Computed values

- Co3Ni8 intermetallic (C2/m, no. 12): r2SCAN meta-GGA energy above hull 10 meV/atom, cohesive energy 4.68 eV/atom, states at Fermi level 0.84 per eV per atom, unenhanced Sommerfeld coefficient 21.8 mJ/(mol K²), density 9.23 g/cm³
- niobium vanadium molybdenum boride NbVMo2B4 (Amm2, no. 38): r2SCAN meta-GGA energy above hull 17 meV/atom, cohesive energy 6.59 eV/atom, states at Fermi level 0.44 per eV per atom, unenhanced Sommerfeld coefficient 8.24 mJ/(mol K²), density 7.67 g/cm³
- palladium sulfide Pd3S2 (R32, no. 155): r2SCAN meta-GGA isochoric heat capacity (50 K) 34.0 J/(mol K), isochoric heat capacity (100 K) 75.0 J/(mol K), isochoric heat capacity (200 K) 107.0 J/(mol K), isochoric heat capacity (298 K) 116.0 J/(mol K), isochoric heat capacity (600 K) 122.5 J/(mol K), isochoric heat capacity (1000 K) 124.0 J/(mol K)
- scandium ruthenium phosphide ScRu6P4 (P-6m2, no. 187): r2SCAN meta-GGA energy above hull 0.0 meV/atom, cohesive energy 5.82 eV/atom, states at Fermi level 0.38 per eV per atom, unenhanced Sommerfeld coefficient 10.0 mJ/(mol K²), density 8.58 g/cm³
- ScCuSn intermetallic (P-62m, no. 189): r2SCAN meta-GGA energy above hull 93 meV/atom, cohesive energy 4.24 eV/atom, states at Fermi level 0.18 per eV per atom, unenhanced Sommerfeld coefficient 1.29 mJ/(mol K²), density 6.65 g/cm³, formation energy with spin-orbit coupling -0.515 eV/atom
- Sr4Cu3Au intermetallic (Pmm2, no. 25): r2SCAN meta-GGA energy above hull 33 meV/atom, cohesive energy 3.02 eV/atom, states at Fermi level 0.58 per eV per atom, unenhanced Sommerfeld coefficient 10.88 mJ/(mol K²), density 5.37 g/cm³, formation energy with spin-orbit coupling -0.239 eV/atom
- Ir2Co3 intermetallic (I4/mmm, no. 139): PBEsol+DMFT electronic heat capacity coefficient γ 68.55 mJ/(mol K²)
- silver gold selenide AgAuSe2 (P21/c, no. 14): r2SCAN meta-GGA energy above hull 19 meV/atom, cohesive energy 2.95 eV/atom, states at Fermi level 0.23 per eV per atom, unenhanced Sommerfeld coefficient 2.20 mJ/(mol K²), density 8.38 g/cm³, formation energy with spin-orbit coupling -0.119 eV/atom
- sodium tetraiodoaluminate (NaAlI4) (Pnma, no. 62): r²SCAN+rVV10 vibrational entropy (50 K) 81.0 J/(mol K), vibrational entropy (100 K) 152.4 J/(mol K), vibrational entropy (200 K) 241.2 J/(mol K), vibrational entropy (298 K) 297.0 J/(mol K), vibrational entropy (600 K) 399.0 J/(mol K), vibrational entropy (1000 K) 475.2 J/(mol K)
- MgTiCoNi intermetallic (F-43m, no. 216): r2SCAN meta-GGA energy above hull 78 meV/atom, cohesive energy 4.16 eV/atom, states at Fermi level 0.42 per eV per atom, unenhanced Sommerfeld coefficient 3.92 mJ/(mol K²), density 5.90 g/cm³
- SrIr2B2 (Fddd): r2SCAN meta-GGA vibrational entropy (50 K) 11.0 J/(mol K), vibrational entropy (100 K) 40.0 J/(mol K), vibrational entropy (200 K) 89.5 J/(mol K), vibrational entropy (298 K) 127.0 J/(mol K), vibrational entropy (600 K) 204.0 J/(mol K), vibrational entropy (1000 K) 265.5 J/(mol K)
- uranium iridium silicide UIr2Si2 (P4/nmm, no. 129): r2SCAN meta-GGA energy above hull 16 meV/atom, cohesive energy 6.77 eV/atom, states at Fermi level 0.64 per eV per atom, unenhanced Sommerfeld coefficient 7.50 mJ/(mol K²), density 13.45 g/cm³, formation energy with spin-orbit coupling -0.963 eV/atom [experiment: Sommerfeld coefficient = 105 mJ/(mol K²) (CaBe2Ge2 type)]
- beta-TaON (P21/c): r2SCAN meta-GGA volume at 300 K 10.75 Å³/atom, density at 300 K 10.87 g/cm³, static bulk modulus 291 GPa, bulk modulus at 0 K 284 GPa, bulk modulus at 300 K 282 GPa, heat capacity at constant pressure at 300 K 53.4 J/(mol K) [experiment: volume = 10.66 Å³/atom (diffraction)]
- Pt (Fm-3m): GGA-PBEsol mean linear thermal expansion coefficient at 300 K 8.251 10⁻⁶/K, mean Grüneisen parameter at 300 K 2.570, heat capacity at constant pressure at 300 K 25.78 J/(mol K), entropy at 298.15 K 40.70 J/(mol K) [experiment: linear thermal expansion coefficient = 9 10⁻⁶/K (fcc, 293 K), Grüneisen parameter = 2.54 (derived from expansion, compressibility and heat capacity), heat capacity = 25.9 J/(mol K) (fcc, 293 K), standard entropy = 10 cal/(mol K) (fcc)]
- bismuth oxyselenide (Bi2O2Se) (I4/mmm, no. 139), at a pressure of 2.5 GPa: r2SCAN meta-GGA lowest optical phonon at the zone centre (negative if imaginary) 47.77 cm⁻¹, mean linear thermal expansion coefficient at 300 K 15.16 10⁻⁶/K, thermal expansion coefficient across the c axis at 300 K 13.85 10⁻⁶/K, thermal expansion coefficient along the c axis at 300 K 17.77 10⁻⁶/K, mean Grüneisen parameter at 300 K 2.160, heat capacity at constant pressure at 300 K 114.70 J/(mol K) [experiment: Bi2O2Se (I4/mmm) at ambient pressure: linear thermal expansion coefficient = 28.2 10⁻⁶/K (along c, 298 to 398 K, X-ray diffraction)]
- RhPdGa2 intermetallic (P4/mmm, no. 123): r2SCAN meta-GGA energy above hull 64 meV/atom, cohesive energy 4.43 eV/atom, states at Fermi level 0.37 per eV per atom, unenhanced Sommerfeld coefficient 3.52 mJ/(mol K²), density 10.28 g/cm³
- cerium europium platinum germanide CeEuPt2Ge4 (Amm2, no. 38): r2SCAN meta-GGA energy above hull 2 meV/atom, cohesive energy 5.03 eV/atom, states at Fermi level 0.59 per eV per atom, unenhanced Sommerfeld coefficient 11.04 mJ/(mol K²), density 9.71 g/cm³
- BeBO3 (P21/c, no. 14): r²SCAN, quasi-harmonic to first order, at constant pressure, with the electrons' part, if any heat capacity at constant pressure at 300 K by r2SCAN 65.5 J/(mol K)
- MnPtAu2 intermetallic (I4/mmm, no. 139): r2SCAN meta-GGA energy above hull 49 meV/atom, cohesive energy 4.27 eV/atom, states at Fermi level 0.35 per eV per atom, unenhanced Sommerfeld coefficient 3.28 mJ/(mol K²), density 16.35 g/cm³, formation energy with spin-orbit coupling -0.329 eV/atom
- CrIr7 intermetallic (Fm-3m, no. 225), ε_biax = +3% in the (111) plane: PBEsol+DMFT electronic heat capacity coefficient γ 37.384 mJ/(mol K²)
- Ti2GeH (I4/mcm, no. 140): r2SCAN meta-GGA energy above hull 0.0 meV/atom, cohesive energy 4.59 eV/atom, states at Fermi level 0.45 per eV per atom, unenhanced Sommerfeld coefficient 4.24 mJ/(mol K²), density 5.63 g/cm³
- L12 Cu3Al (Pm-3m): GGA-PBEsol lowest optical phonon at the zone centre (negative if imaginary) 166.2 cm⁻¹, mean linear thermal expansion coefficient at 300 K 14.55 10⁻⁶/K, mean Grüneisen parameter at 300 K 2.030, heat capacity at constant pressure at 300 K 95.92 J/(mol K), entropy at 298.15 K 121.84 J/(mol K) [experiment: Cu3Al (phase not stated): heat capacity = 97.24 J/(mol K) (290 to 373 K, mean over 17-100 C)]
- V2Mo2STe7 (P3m1, no. 156): PBEsol+DMFT electronic heat capacity coefficient γ 47.75 mJ/(mol K²)
- hafnium oxide Hf3O5 (P21, no. 4): PET-OMat, harmonic, on a structure that the potential relaxed and DFT didn't ratio of the lowest phonon gap's upper edge to its lower (1 if there is no gap) by a learned potential 1, zero-point energy by a learned potential 62.4 meV per atom, vibrational entropy at 298 K by a learned potential 170.4 J/(mol K)
- YSbSe (I4/mmm, no. 139): r²SCAN+rVV10 energy above hull 16 meV/atom, cohesive energy 4.82 eV/atom, states at Fermi level 0.08 per eV per atom, unenhanced Sommerfeld coefficient 0.54 mJ/(mol K²), density 6.37 g/cm³, formation energy with spin-orbit coupling -1.538 eV/atom
- CsCuNpS3 (Cmcm): r²SCAN+rVV10 vibrational entropy (50 K) 31.8 J/(mol K), vibrational entropy (100 K) 81.0 J/(mol K), vibrational entropy (200 K) 160.2 J/(mol K), vibrational entropy (298 K) 214.2 J/(mol K), vibrational entropy (600 K) 315.0 J/(mol K), vibrational entropy (1000 K) 390.6 J/(mol K)
- MgCa2AsP (Cmc21, no. 36): r2SCAN meta-GGA vibrational entropy (50 K) 10.5 J/(mol K), vibrational entropy (100 K) 44.0 J/(mol K), vibrational entropy (200 K) 106.0 J/(mol K), vibrational entropy (298 K) 150.0 J/(mol K), vibrational entropy (600 K) 233.5 J/(mol K), vibrational entropy (1000 K) 296.5 J/(mol K)
- Sb-doped Pd13Ga5 (Sb on 3/10 Ga sites): r2SCAN meta-GGA volume change on forming from the elements -11.0 %, heat of formation -0.519 eV/atom, energy above competing phases 0.019 eV/atom
- A15 PtCr3: PET-OMAD-S (machine-learned potential) lowest optical phonon at the zone centre (negative if imaginary) 82.11 cm⁻¹, mean linear thermal expansion coefficient at 300 K 9.012 10⁻⁶/K, mean Grüneisen parameter at 300 K 2.264, heat capacity at constant pressure at 300 K 93.84 J/(mol K), entropy at 298.15 K 116.44 J/(mol K)
- zirconium rhodium germanide Zr2RhGe2 (C2/m, no. 12): r2SCAN meta-GGA energy above hull 33 meV/atom, cohesive energy 5.84 eV/atom, states at Fermi level 0.42 per eV per atom, unenhanced Sommerfeld coefficient 4.95 mJ/(mol K²), density 8.07 g/cm³
- Ag2TeS (C2): r2SCAN meta-GGA energy above hull 58 meV/atom, cohesive energy 2.78 eV/atom, states at Fermi level 0.34 per eV per atom, unenhanced Sommerfeld coefficient 3.20 mJ/(mol K²), density 6.68 g/cm³, formation energy with spin-orbit coupling -0.038 eV/atom
- actinium oxychloride (AcOCl) (P4/nmm, no. 129): r2SCAN meta-GGA isochoric heat capacity (50 K) 21.0 J/(mol K), isochoric heat capacity (100 K) 42.3 J/(mol K), isochoric heat capacity (200 K) 60.6 J/(mol K), isochoric heat capacity (298 K) 67.5 J/(mol K), isochoric heat capacity (600 K) 72.9 J/(mol K), isochoric heat capacity (1000 K) 74.1 J/(mol K)